Simulation summary

According to GW (G₀W₀@PBEsol), tetragonal ordered Sc₀.₅In₀.₅N (space group P-4m2) (+2.4% uniaxial strain along [001]) has a theoretical direct band gap of 2.715 eV.
According to PBE0@PBE, tetragonal Cd₃SeTe₂ (space group I-4m2) (+1.6% biaxial strain in the (001) plane, other dimensions held) (remark: doubtful: the k-mesh, or the interpolation on it, may be too coarse) has a theoretical direct band gap of 1.867 eV.
At the GW (G₀W₀@PBE) level, rock-salt RbCl shows a theoretical direct band gap of 7.862 eV. In the lab, it shows a band gap of 8.29 eV.
According to HSE06@PBE, the (001) surface plane of rock-salt PbTe (19.3 Å film) has a theoretical direct band gap of 1.351 eV. When bulk PbTe (rocksalt, Fm-3m) is measured, the smallest direct gap is 0.32 eV (300 K).
According to LAK, tetragonal PbAl₂ZrO₆ (space group I-42m) has a theoretical direct band gap of 3.190 eV.
At the PW91 level, cubic SrI₂ (space group Fm-3m) shows a theoretical direct band gap of 3.432 eV.
According to HSE06, tetragonal Na₂PtH₄ (space group I4/mmm) has a theoretical direct band gap of 3.220 eV.
At the PBEsol level, trigonal CaMg₂Bi₂ (space group P-3m1) shows a theoretical direct band gap of 0.510 eV.
At the GLLB-SC level, rhombohedral PbZnSe₂ (space group R3m) (at 4.5 GPa) shows a theoretical direct band gap of 1.996 eV.
According to r2SCAN, sphalerite ZnSe (-2% biaxial strain in the (001) plane) has a theoretical direct band gap of 1.876 eV. As measured, ZnSe (F-43m) has a band gap of 2.7 eV (p-type).
At the HSE06 level, wurtzite InN shows a theoretical direct band gap of 0.729 eV. As measured, InN (P63mc) has a band gap of 0.7 eV (photoluminescence).
According to GW (G₀W₀@PBE), Ge2STe (space group Cm) (-3% biaxial strain in the (100) plane, other dimensions held) (remark: doubtful: the gap is so narrow that the bands may be crossed or inverted) has a theoretical direct band gap of 0.309 eV.
At the GLLB-SC level, rhombohedral MgCN₂ (space group R-3m) (+1.2% biaxial strain in the (0001) plane) shows a theoretical direct band gap of 7.188 eV.
According to PBE, rhombohedral NaNbO₃ (space group R3c) has a theoretical direct band gap of 2.685 eV. Measurements on NaNbO3 (Pbcm) find a smallest direct gap of 4.45 eV (295 K, spectroscopic ellipsometry).
According to PBE, rhombohedral ordered Ge₀.₂₅Si₀.₇₅ (space group R3m) (+1.5% biaxial strain in the (0001) plane) has a theoretical direct band gap of 0.714 eV.
According to GLLB-SC, an isolated sheet of orthorhombic PbSe (space group Cmcm) (2 layers) has a theoretical direct band gap of 2.058 eV. Experiment gives bulk PbSe (rocksalt, Fm-3m) a smallest direct gap of 0.29 eV (300 K, direct).
At the GW (G₀W₀@PBE) level, hexagonal BN (space group P-6m2) (-3% biaxial strain in the (0001) plane) shows a theoretical direct band gap of 6.453 eV. Measurements on BN (hexagonal (layered), P63/mmc) find a smallest direct gap of 6.42 eV (film, 300 K, photocurrent excitation spectroscopy).
At the PBE+D4 level, rock-salt CaS (space group Fm-3m) (+2% uniaxial strain along [001], other dimensions held) shows a theoretical direct band gap of 3.130 eV. Experimentally, unstrained CaS (NaCl type, Fm-3m) has a smallest direct gap of 5.34 eV (single crystal, 2 K, direct gap at X point).
At the HSE06@PBE level, calcite LuBO₃ shows a theoretical direct band gap of 7.490 eV.
At the rVV10 level, an isolated sheet of SnBiSbTe₄ (two layers, turned 180°, Te over Te) shows a theoretical direct band gap of 0.697 eV.
According to HSE06, In5ScN6 (space group Cm) has a theoretical direct band gap of 1.468 eV.
According to PBEsol, rhombohedral NaInO₂ (space group R-3m) (+1.2% biaxial strain in the (0001) plane) has a theoretical direct band gap of 2.034 eV. When unstrained NaInO2 (rhombohedral delafossite, R-3m) is measured, the band gap is 3.9 eV (powder, diffuse reflectance spectroscopy).
According to HSE06, wurtzite GaAs has a theoretical direct band gap of 1.160 eV. As measured, GaAs (F-43m) has a band gap of 1.42 eV (300 K).
At the GW (G₀W₀@PBE) level, 2H-AgCoO2 (space group P63/mmc) shows a theoretical direct band gap of 0.889 eV.
At the LDA level, antifluorite Li2Se (space group Fm-3m) shows a theoretical direct band gap of 3.312 eV.
According to HSE06@PBE, trigonal ordered In₀.₅Ga₀.₂₅Al₀.₂₅N (space group P3m1) (+0.8% biaxial strain in the (0001) plane) has a theoretical direct band gap of 1.527 eV.
According to HSE06@PBE, hexagonal LaCl₃ (-2.4% biaxial strain in the (0001) plane, other dimensions held) has a theoretical direct band gap of 6.875 eV. When unstrained LaCl3 (P63/m) is measured, the optical gap is 6.53 eV (10 K, luminescence excitation spectrum).
According to PBEsol, vacancy-ordered double perovskite Rb₂TiCl₆ (space group Fm-3m) has a theoretical direct band gap of 2.130 eV.
At the PBE+D3 level, 2H-SnS₂ (-1% biaxial strain in the (0001) plane) shows a theoretical direct band gap of 1.818 eV. Experiment gives unstrained SnS2 (CdI2 type, P-3m1) a smallest direct gap of 2.88 eV (single crystal, forbidden direct transitions, optical absorption).
At the GW (G₀W₀@PBEsol) level, NaCl-type SrSe (+0.75% uniaxial strain along [001]) shows a theoretical direct band gap of 4.064 eV. Experimentally, unstrained SrSe (NaCl type, Fm-3m) has a smallest direct gap of 4.47 eV (single crystal, 2 K, direct gap at X point).
According to HSE06@PBE, cooperite (PtS) (at 7.5 GPa) has a theoretical direct band gap of 1.767 eV. Measurements on PtS (tetragonal, B17, P42/mmc) find a band gap of 0.64 eV (polycrystal, thermal gap, p-type).
According to PBE+D3, rhombohedral Sb₂Se₂Te (space group R3m) has a theoretical direct band gap of 0.336 eV.